According to r2SCAN+rVV10 shifted to the HSE06 gap, HfMnK2Se4 [P2/m, monoclinic] has a calculated absorption onset relative to the band gap of 0.13 eV, a direct absorption onset at α = 10 μm⁻¹ of 2.38 eV, a direct contribution to the absorption coefficient at 589 nm of 0.91 per μm and an ideal PCE at 0.5 μm absorber thickness (direct transitions only) of 18.3 %.

According to r2SCAN+SOC, InO [I4/mmm, tetragonal] has a Seebeck coefficient S_a of the undoped material at 600 K of -840 μV K⁻¹, a Seebeck coefficient S_a of the undoped material at 900 K of -560 μV K⁻¹, an undoped c-axis Seebeck coefficient at 600 K of -108 μV K⁻¹ and an undoped c-axis Seebeck coefficient at 900 K of -73 μV K⁻¹.

According to r2SCAN, AuNi2Mg2Sc5 [P4/mbm, tetragonal] has a DOS at E_F with SOC of 0.65 per eV per atom.

At the PET-OMat-S (machine-learned potential) level, Al4ScSb3P2 [P1, triclinic] shows a bulk elastic modulus of 55 GPa.

At the r2SCAN level, InTiSc2N [P4/mmm, tetragonal] shows a Ti NQCC (absolute value) of 54.7 MHz, a position of the highest-frequency peak in the titanium NQR spectrum of 11.7 MHz, an electric field gradient (EFG) V_zz at indium nuclei of -2.80 ×10²¹ V/m², an EFG asymmetry (In) of 0.00, an In NQCC (absolute value) of 52.2 MHz and a position of the highest-frequency peak in the indium NQR spectrum of 8.70 MHz.

According to r2SCAN, Cu3Na2Ge4O12 [P-1, triclinic] (temp. 300 K) has a median group velocity of heat-carrying phonons along the direction of highest thermal conductivity of 2.0 km/s and a median relaxation time τ of the heat carriers in the direction of maximum thermal conductivity of 6.2 ps.

At the r2SCAN level, Mg3MnS4 [P2/c] (at 300 K) shows a third- to second-order force ratio F_3/F_2 in percent at classical thermal displacements of 19 and a percent of heat-carrying phonon scattering due to four-phonon processes of 12.

At the r2SCAN+rVV10 level, C2H3KN4O4 [P2_1/c, monoclinic] shows a CBM effective mass of 20.00 m0.

At the r2SCAN+rVV10 level, C24H40N2O4 [P-1, triclinic] shows an elastic stiffness C11 of 19.8 GPa, an elastic stiffness C12 of 12.2 GPa, an elastic stiffness C13 of 12.6 GPa, an elastic stiffness C22 of 21.1 GPa, an elastic stiffness C23 of 11.3 GPa and an elastic stiffness C33 of 49.1 GPa.

At the HSE06 with spin-orbit coupling level, ordered Hg0.75Cd0.25O [I-42m, tetragonal] shows a HSE06 band gap including spin–orbit coupling of 0.10 eV, an E_inv (HSE06, negative for inverted bands) of -0.61 eV and a topological gap (HSE06) of 0.10 eV.

According to r2SCAN, Ba14Li5Na11N6 [F-43m, cubic] (remark: metallic, and in good metals electrons carry most of the heat) has a K/G of 2.01, a P-wave velocity V_P of 2.43 km/s, a shear wave velocity of 1.33 km/s, a Debye-averaged speed of sound of 1.48 km/s, a Debye temperature of 129 K and a minimum phonon thermal conductivity of 0.24 W/(m·K).

According to r2SCAN+rVV10, C4H4O4 [Pc, monoclinic] has a bulk elastic modulus of 19 GPa.

According to r2SCAN, TiAgLaO4 [P4/nmm, tetragonal] has a band gap pressure coefficient of 31.9 meV/GPa, a calculated band gap volume deformation potential of -4.04 eV, a calculated direct-gap volume deformation potential a_V of -12.9 eV and a K of 127 GPa.

At the r2SCAN level, ZnAu4Ba7 [Cm, monoclinic] shows a number of electrons in occupied 5p states per Ba atom of 6.0, a centroid of the occupied Ba 5p PDOS (E_F = 0) of -14.45 eV, a number of electrons in occupied 5d states per Au atom of 9.9, a centroid of the occupied Au 5d PDOS (E_F = 0) of -4.69 eV, a number of electrons in occupied 3d states per Zn atom of 10 and a centroid of the occupied Zn 3d PDOS (E_F = 0) of -7.43 eV.

According to PBEsol, PtCeSi [I4_1md, tetragonal] (pressure: 3 GPa) has an optical reflectivity at a wavelength of 589 nm of 56.24 %, an optical constant n at 589 nm of 2.421, an optical constant k at λ = 589 nm of 3.229, an optical constant n at 193 nm of 1.543 and an optical constant k at λ = 193 nm of 1.979.

At the r2SCAN+rVV10 level, RbBaAg2Te4 [I4mm] shows a hyperbolic bandwidth of 1.71 eV and a mean imaginary dielectric constant ε₂ due to interband transitions at wavelengths of 800 to 2500 nm of 2.4.

According to r2SCAN, InNi2P [Pmmn, orthorhombic] has a real relative permittivity (n² − k²) at 633 nm of 1.3 and an imaginary permittivity ε″ at 633 nm of 20.

According to HSE06+SOC, Zn4CdTe4S [Imm2, orthorhombic] has a Seebeck coefficient S_a of the undoped material at 900 K of -273 μV K⁻¹, a Seebeck coefficient S_b of the undoped material at 900 K of -974 μV K⁻¹ and an undoped c-axis Seebeck coefficient at 900 K of -679 μV K⁻¹.

According to r2SCAN, Al4Pd3La2Ge [P-4m2, tetragonal] has a CIELAB lightness L* of 80, a color coordinate a* of -1, a color parameter b* of 3 and a C*_ab of 3.

According to r2SCAN, Rb3GdP2O8 [P-3m1, trigonal] has a convex hull distance ΔE_hull of 0.0 meV atom⁻¹, a cohesive energy E_c of 5.32 eV atom⁻¹ and a crystallographic density D_x of 4.33 g/cm3.

According to Boltzmann equation in the hybrid HSE06, HgSnB2O6 [R-3, rhombohedral] has an off-diagonal share of the lattice thermal conductivity at room temperature in an HSE06 BTE calculation of 3.60 %, a ratio of maximum to minimum directional lattice thermal conductivity at room temperature from the Boltzmann transport equation with HSE06 of 1.77, a smallest eigenvalue of the HSE06 κ_l tensor at room temperature of 3.90 W/(m·K), a HSE06-BTE average phonon linewidth normalized by frequency at room temperature of 1.39 % and an average lattice thermal conductivity at room temperature from the Boltzmann transport equation (HSE06) of 5.89 W/(m·K).

At the r2SCAN+rVV10 level, Ce(H2PO2)3·H2O [P-1, triclinic] shows a m(Ce) of 0.95 μB.

At the r2SCAN+U+rVV10 level, MnCO5 [P1, triclinic] (remark: without LO-TO splitting) shows a highest Γ-point phonon frequency of 1495 cm-1.

According to r2SCAN, TaZn2N3 [Cmc2_1, orthorhombic] has a convex hull distance ΔE_hull of 0.0 meV atom⁻¹, a cohesive energy E_c of 4.90 eV atom⁻¹, a crystallographic density D_x of 7.78 g/cm3 and an E_form (SOC) of -0.688 eV atom⁻¹.

According to r2SCAN, CuNiSrSi [P-6m2, hexagonal] has a Cu NQCC (absolute value) of 40.8 MHz, a position of the highest-frequency peak in the copper NQR spectrum of 20.4 MHz, an electric field gradient (EFG) V_zz at silicon nuclei of 4.62 ×10²¹ V/m² and an EFG asymmetry (Si) of 0.00.

At the r2SCAN level, In5AgZr6 [Cmmm, orthorhombic] shows a maximum ρλ over the transport axes of 29.0 ×10⁻¹⁶ Ω m².

At the r2SCAN+rVV10 level, Mo2SiO7 [P2_1/m, monoclinic] shows a magnetic moment per atom of 0.00 μB/atom.

At the r2SCAN+rVV10 level, In2AgLiTe4 [I-42m, tetragonal] shows a convex hull distance ΔE_hull of 8 meV atom⁻¹, a cohesive energy E_c of 3.04 eV atom⁻¹, a crystallographic density D_x of 5.41 g/cm3 and an E_form (SOC) of -0.522 eV atom⁻¹.

At the r2SCAN+rVV10 level, PuCe2Sr3As6 [C2/m, monoclinic] shows a formation energy from the elements of -1.45 eV atom⁻¹.

According to r2SCAN, SnCaO3 [Pnma, orthorhombic] has an elastic stiffness C11 of 303 GPa, an elastic stiffness C12 of 102 GPa, an elastic stiffness C13 of 121 GPa, an elastic stiffness C22 of 284 GPa, an elastic stiffness C23 of 101 GPa and an elastic stiffness C33 of 265 GPa.

At the r2SCAN level, Zr2C [P-3m1, trigonal] (remark: doubtful) shows a ⟨v_F⟩ of 3.271 10⁵ m/s.

Measurements on CuBr (F-43m) find a highest zone-centre phonon of 138 cm⁻¹ (single crystal, 80 K, Raman). At the SCAN level, γ-CuBr [F-43m, cubic] (remark: without LO-TO splitting) shows a highest Γ-point phonon frequency of 126 cm-1.